ZrRuSb in F-43m by DFT (r2SCAN) → unit cell dimension a 6.315 Å, volumetric mass density 8.284 g/cm3, mean NN distance 2.734 Å, average distance between Zr and its 4 nearest neighbours 2.734 Å
1T-TiSe2 by r2SCAN+rVV10 → exfoliation energy normalised by in-plane area 21.8 meV Å⁻²
Ga4SnSb2Te in I-42m by Boltzmann equation in r2SCAN+rVV10 → coherence fraction κC/(κP + κC) at 300 K from r2SCAN BTE calculations 1.05 %, κL,max/κL,min at 300 K (r2SCAN, BTE) 1.11, lowest principal lattice thermal conductivity at 300 K from the phonon Boltzmann equation with r2SCAN force constants 13.29 W/mK, mean ratio of phonon line width to phonon frequency at 300 K (DFT-BTE, r2SCAN) 0.75 %, direction-averaged lattice contribution to the thermal conductivity at 300 K from Boltzmann transport theory at the r2SCAN level 14.30 W/mK
Au2GaBi in R-3m by DFT (r2SCAN) → Bi NQCC (absolute value) 63.3 MHz, frequency of the uppermost Bi NQR line 10.6 MHz
LiPm2IrO6 in P21/c by r2SCAN shifted to the HSE06 gap → principal index of refraction at λ = 589 nm with vibration direction 55° from c 2.10, refractive index at 589 nm for light polarized at 22° to a 2.06, n (E ∥ b, λ = 589 nm) 2.92
PtGeF6 in C2/m by r2SCAN+rVV10 → second-order elastic constant C44 36.1 GPa, second-order elastic constant C55 16.8 GPa, second-order elastic constant C66 15.4 GPa, second-order elastic constant C15 -3.0 GPa, second-order elastic constant C25 -13.4 GPa, second-order elastic constant C35 -11.8 GPa
AlAsO4 in P21 by DFT (r2SCAN) (remark: doubtful) → directionally averaged hole effective mass (harmonic mean) 3.513 mₑ
Sr3LaMn4O12 in Pmm2 by r2SCAN+U → main component Vzz of the EFG tensor at La 1.81 ×10²¹ V/m², quadrupole asymmetry parameter for lanthanum 0.53, La NQCC (absolute value) 9.03 MHz, frequency of the uppermost La NQR line 1.88 MHz
CsLiF2 in C2/c, holes by HSE06 with spin–orbit coupling (remark: The holes are so heavy that they may hop rather than move in bands, which the calculation assumes) → absolute Seebeck coefficient S(T = 300 K) at doping level N = 1e+18 cm⁻³ 803 uV/K, absolute Seebeck coefficient S(T = 300 K) at doping level N = 1e+19 cm⁻³ 605 uV/K, absolute Seebeck coefficient S(T = 300 K) at doping level N = 1e+20 cm⁻³ 407 uV/K, absolute Seebeck coefficient S(T = 300 K) at doping level N = 1e+21 cm⁻³ 214 uV/K
SrO in Pm-3m by DFT (r2SCAN) → E_above_hull 381 meV/atom, energy of cohesion 4.91 eV/atom, volumetric mass density 5.76 g/cm3 [measured: SrO (Fm-3m): cohesive energy = 247 kcal/mol (298 K), density = 5.04 g/cm³]
SrS2 in I4/mcm, substitutional fluorine impurity at the sulfur site, in the growth regime where the defect forms most readily by r2SCAN with HSE06 band edges (remark: further charges may be stable) → E_f(q = 0, EF = E_VBM) 1.90 eV, E_f(q = -1, EF = E_VBM) 2.21 eV
K3AgMnCl6 in R-3c by r2SCAN+U+rVV10 → net spin moment 0.00 Bohr magnetons per atom
La2CrO6 in C2/c by DFT (r2SCAN) → cell volume per atom 14.2 Å^3/atom [measured: volume = 14.26 Å³/atom (diffraction)]
Ba2Pd5Sb in I4mm by DFT (r2SCAN) → calculated electronic band gap 0.00 eV
CuHgMn2O6 in C2/m by r2SCAN+U → E_above_hull 33 meV/atom, volumetric mass density 5.45 g/cm3, formation energy with SOC -1.338 eV/atom
Ti3Te2 in I4/mmm by r2SCAN+rVV10 → bare conduction-electron plasma energy Ep 1.97 eV, minimum principal-axis bare plasma energy ħω_p,min 0.93 eV, lowest bulk plasmon energy 18.37 eV, percentage of solar radiation absorbed by an opaque slab 54 %, T_vis of a 10 nm film 31 %, width of the photon-energy range with hyperbolic dispersion 0.00 eV